Simulation summary

ScVAs (Pnma, No. 62) was studied in r²SCAN, where its elastic stiffness C11 equals 218 GPa, its elastic stiffness C12 equals 87.9 GPa, its elastic stiffness C13 equals 60.3 GPa, its elastic stiffness C22 equals 155 GPa, its elastic stiffness C23 equals 70.0 GPa and its elastic stiffness C33 equals 251 GPa. Na₃Sb(0001) (P6₃/mmc) on a CaSnO₃(0001) (R3̄) substrate was studied in r²SCAN+rVV10, where its work of separation (WoS) equals 1.19 J m⁻², its minimum interfacial distance equals 2.46 angstrom and its interface dipole (ID) equals 1.80 eV. Within HSEsol, ScV₂Ga₄ (I4/mmm, No. 139) is found to have a B0 of 143 GPa. Mg₂Ag₂Zn₅Al (P4/mbm, No. 127) was studied in r²SCAN, where its small-sphere absorption in water over the 400–700 nm range equals 7.7 μm²/μm³ and its small-sphere absorption in water over the 700–1350 nm range equals 1.7 μm²/μm³. Within r²SCAN, Na₆RuF₁₂ (P1̄, No. 2) is found to have a ΔEf of -2.5 eV atom⁻¹. Within r²SCAN, Y₂ScIr₂ (C2/m, No. 12) is found to have a plasma frequency of 2.12 eV, an rms Fermi velocity ⟨v_F²⟩^(1/2) of 2.79 ×10⁵ m/s, a ρ0λ product of 33.8 ×10⁻¹⁶ Ω m², a lowest Drude plasma frequency of 1.67 eV, a highest plasma frequency ωp in any direction of 2.44 eV and a resistivity × MFP along the best axis of 28.3 ×10⁻¹⁶ Ω m². Within HSE06+D3(BJ), Sc substituting for Cu in CuSiO3 (Pmma) (12.5% Sc) (remark: not the ground state; doubtful) is found to have a calculated maximum gap around the Fermi energy of 3.034 eV. Measurements on undoped CuSiO3 (dehydrated dioptase, R-3) find a band gap of 3.52 eV (powder, 300 K, UV-VIS reflectance). ThSe₂ (thorium(IV) selenide) (Pnma, No. 62) was studied in r²SCAN+rVV10, where its ΔEf equals -2.0 eV atom⁻¹. Within r²SCAN, Pd₁₄InTe (P4/mmm, No. 123) is found to have an electric field gradient Vzz at In of -2.19 ×10²¹ V/m², a quadrupole asymmetry parameter for indium of 0.00, a size of the In NMR quadrupolar coupling CQ of 40.9 MHz, a highest zero-field quadrupole resonance frequency of the In nuclei of 6.82 MHz, an electric field gradient Vzz at Te of -4.71 ×10²¹ V/m² and a quadrupole asymmetry parameter for tellurium of 0.00. C₁₄H₁₇N₃O₃ (P1̄, No. 2) was studied in r²SCAN+SOC, where its spin-orbit-induced spin splitting in the valence band equals 0.00 meV, its valence-band spin-splitting coefficient α equals 0.00 eV Å, its spin-splitting energy ΔE (CB) equals 0.00 meV and its conduction band spin splitting parameter αc equals 0.00 eV Å. Substitutional beryllium on the aluminum site (Be_Al) in CuMg₂AlSe₄ (I4̄2m, No. 121) (at the chemical potential limit most favorable to the defect) was studied in r²SCAN with HSE06 band edges, where its formation energy (EF = Eg/2) equals 0.33 eV. Within r²SCAN, RhIn3 (P42/mnm) is found to have a largest phonon frequency in the Brillouin zone of 234 cm^-1, a first moment of the normalized phonon density of states of 116 cm^-1, a Debye characteristic temperature from the first moment of the phonon spectrum of 222 K, a widest phononic band gap of 0 cm^-1, a zero-point vibrational energy of 21.5 meV/atom and a constant-volume specific heat capacity at 298 K of 0.216 J/g·K. Within MACE-MPA-0 (machine-learned potential), CoSe (cobalt monoselenide) (Fm3̄m, No. 225) is found to have an average volume per atom of 16 Å3/atom. In the lab, CoSe (P63/mmc) shows a volume of 15.12 Å³/atom (diffraction). Within r²SCAN, Ba₂Cr₃As₂O₂ (I4/mmm, No. 139) is found to have an average vibrational frequency of the barium atoms of 105 cm^-1, an average vibrational frequency of the chromium atoms of 196 cm^-1, an average vibrational frequency of the arsenic atoms of 151 cm^-1 and an average vibrational frequency of the oxygen atoms of 338 cm^-1. Sc2CoSb (P21/m) was studied in r²SCAN, where its plasma frequency equals 0.33 eV, its rms Fermi velocity ⟨v_F²⟩^(1/2) equals 1.66 ×10⁵ m/s, its ρ0λ product equals 853 ×10⁻¹⁶ Ω m², its lowest Drude plasma frequency equals 0.25 eV, its highest plasma frequency ωp in any direction equals 0.45 eV and its resistivity × MFP along the best axis equals 519 ×10⁻¹⁶ Ω m². Within r²SCAN, the (110) surface of Zr2InAl (P4/mmm) (8.6 Å film) is found to have a surface energy of 1.5 J m⁻².